{"compound": "Sr₂Ag₂SbP", "space_group": "P6̄m2", "method": "r2SCAN+rVV10", "mean phonon frequency [cm-1]": 118, "Debye temperature of the mean phonon frequency [K]": 226, "widest phonon gap [cm-1]": 0, "zero point energy [meV/atom]": 21.9, "isochoric specific heat at 298 K [J/(g K)]": 0.266}
{"compound": "K3Zn2F7", "space_group": "I4/mmm, No. 139", "system": "antisite Zn on the K sublattice, at (0, 0, 0.18), Wyckoff 4e, for the growth condition that minimizes the defect's E_f", "method": "r2SCAN with HSE06 band edges", "formation energy with Fermi level in mid gap [eV]": 1.01}
{"compound": "Ca₃CoN₃", "space_group": "Cmcm", "method": "r2SCAN", "energy of formation [eV per atom]": -0.8}
{"compound": "GaSbAs₂", "space_group": "R3̄m", "method": "SOGGA", "lowest optical phonon at the zone centre (negative if imaginary) [cm⁻¹]": 80.58}
{"compound": "PdGa₆Al", "space_group": "C2/m", "method": "r2SCAN", "interband ε2 (0.5 eV)": 113, "interband ε2 (0.75 eV)": 63, "interband ε2 (1 eV)": 52, "interband ε2 (1.25 eV)": 42, "interband ε2 (1.5 eV)": 41, "interband ε2 (2 eV)": 36}
{"compound": "SrPtIn₄", "space_group": "Pmma", "method": "r2SCAN", "mean Bader basin volume (Sr) [Å³]": 20.6, "mean Bader basin volume (Pt) [Å³]": 25.8, "mean Bader basin volume (In) [Å³]": 25.6}
{"compound": "beta-SnSe", "space_group": "Cmcm", "system": "(111) surface, ending in SnSe over SnSe, from the bulk band edges", "method": "r2SCAN+rVV10", "surface electron affinity [eV]": 4.3, "experiment": "SnSe (orthorhombic (GeS-type, Pnma)): surface electron affinity = 4.03 eV ((100) face, photoemission plus optical absorption)"}
{"compound": "SrCaAl2Si2N6", "space_group": "P1", "method": "r2SCAN", "mean phonon frequency (Sr) [cm-1]": 148, "mean phonon frequency (Ca) [cm-1]": 196, "mean phonon frequency (Al) [cm-1]": 445, "mean phonon frequency (Si) [cm-1]": 526, "mean phonon frequency (N) [cm-1]": 584}